First-principles data

1. B2 CoSc: PBEsol+SOC (remark: doubtful: the moment doesn't fit the electron count, so bands are partly filled on this k-mesh) largest spin moment on one atom 0.277 μB, largest orbital moment on one atom, in size 0.012 μB
2. GdGa3O6 [R3], +2.4% uniaxial strain along [0001], other dimensions held: PBEsol largest spin moment on one atom 6.835 μB, energy relative to the unstrained cell 4.442 meV/atom, uniaxial stress, positive in tension 5.440 GPa
3. CoC<sub>4</sub>N<sub>2</sub>H<sub>4</sub>Cl<sub>2</sub> [Cmmm]: HISS largest spin moment on one atom 0.902 μB
4. β-oxygen, under biaxial strain of -1% in the (0001) plane: HSEsol largest spin moment on one atom 0.830 μB
5. Cr<sub>2</sub>Ta<sub>2</sub>O<sub>11</sub> [R-3m], O-site H (site 3 of 3), 1-in-22 replacement: HSE06 (remark: doubtful: differences from other cells or methods may come from unequal k-meshes, smearings or other settings) largest spin moment on one atom 0.894 μB
6. MnCaTeSO<sub>8</sub> [P3m1]: PBEsol largest spin moment on one atom 4.373 μB
7. MoV<sub>2</sub>Se<sub>4</sub>Te<sub>2</sub> [P3m1]: HSE06 largest spin moment on one atom 1.305 μB
8. Sn<sub>4</sub>V [I-42m]: PBEsol (remark: doubtful) largest spin moment on one atom 1.211 μB
9. Cu<sub>2</sub>Y<sub>3</sub>GdO<sub>8</sub> [Amm2], uniaxially strained by +2% along [010], zero transverse strain: r²SCAN largest spin moment on one atom 6.914 μB, energy relative to the unstrained cell 5.980 meV/atom, uniaxial stress, positive in tension 7.614 GPa
10. RhO2F6 [P-1], at 4 GPa: HSE06+D3(BJ) largest spin moment on one atom 1.360 μB
11. TlNiGaF6 [P312], (11-20) surface, 7.8 Å film: HISS largest spin moment on one atom 1.818 μB
12. Pu2O2Se [P-3m1]: LDA largest spin moment on one atom 4.572 μB
13. H<sub>2</sub>Mn<sub>2</sub>O<sub>3</sub> [P-3m1]: sX-LDA (remark: not the ground state) largest spin moment on one atom 4.688 μB
14. AlCuF<sub>6</sub> [P3]: HSE06 (remark: doubtful) largest spin moment on one atom 1.277 μB
15. FeRbO<sub>6</sub>I(11-20) [P312], slab thickness = 10.1 Å: r²SCAN largest spin moment on one atom 3.194 μB
16. Ba3Fe3Si2NbO14 [P321]: r²SCAN (remark: not the ground state) largest spin moment on one atom 3.867 μB; vs measured: ordered moment = 4.04 μB (for Fe, 1.5 K, neutron powder diffraction)
17. CrLiSe<sub>2</sub>, (11-20) thin film, ~7 Å thick ({110} of the parent cubic lattice), outermost Li replaced by Cu: HSE06 largest spin moment on one atom 3.187 μB
18. MnCuRbTe<sub>2</sub> [I-4m2], uniaxial strain ε = +2.4% along [001]: SCAN+rVV10 largest spin moment on one atom 4.285 μB, energy relative to the unstrained cell 1.849 meV/atom, uniaxial stress, positive in tension 0.886 GPa
19. InCr<sub>2</sub>Hf [P4/mmm]: OFR2 (remark: not the ground state) largest spin moment on one atom 2.499 μB
20. AlCrS<sub>3</sub> [Cmc2<sub>1</sub>], at the lattice parameters of CrAlSe<sub>3</sub>: HLE17 largest spin moment on one atom 3.501 μB
21. CuAcTeO<sub>6</sub> [P312], sheared by +2.4% between the [11-20] and [0001] axes: r²SCAN largest spin moment on one atom 1.030 μB, energy relative to the unstrained cell 1.498 meV/atom, shear stress 1.454 GPa
22. AlMnLa<sub>3</sub>S<sub>7</sub> [P6<sub>3</sub>], ferromagnetic: vdW-DF largest spin moment on one atom 4.255 μB
23. NiPdBaO<sub>4</sub> [Imma]: r²SCAN largest spin moment on one atom 1.639 μB
24. In<sub>3</sub>Pd<sub>3</sub>Eu [Pmmn]: PBE+U largest spin moment on one atom 6.740 μB
25. Ru<sub>2</sub>CeKO<sub>6</sub> [P4/mmm]: PBEsol (remark: doubtful) largest spin moment on one atom 0.369 μB
26. NiNa<sub>3</sub>O<sub>2</sub> [P4<sub>2</sub>/mnm]: N12-SX largest spin moment on one atom 0.872 μB
27. hexagonal NaPuCO₅ [P6₃/mmc]: PBEsol+SOC largest spin moment on one atom 2.973 μB, largest orbital moment on one atom, in size 2.135 μB
28. Fe<sub>2</sub>K<sub>6</sub>O<sub>5</sub> [Cm], uniaxially strained by +1.6% along [001], zero transverse strain: r²SCAN largest spin moment on one atom 3.458 μB, energy relative to the unstrained cell 0.519 meV/atom, uniaxial stress, positive in tension 0.733 GPa
29. ordered VPtS<sub>3</sub>Te<sub>0.5</sub>Se<sub>0.5</sub> [Cm], at the lattice parameters of Nb<sub>2</sub>Pt<sub>2</sub>S<sub>6</sub>TeSe: HSEsol largest spin moment on one atom 1.399 μB
30. MnHgF<sub>6</sub> [C2/m]: B3PW91 largest spin moment on one atom 2.850 μB
31. FeLuNO [P4/mmm]: r2SCAN+rVV10 largest spin moment on one atom 3.512 μB
32. M'-type gadolinium tantalate: HLE17 largest spin moment on one atom 6.661 μB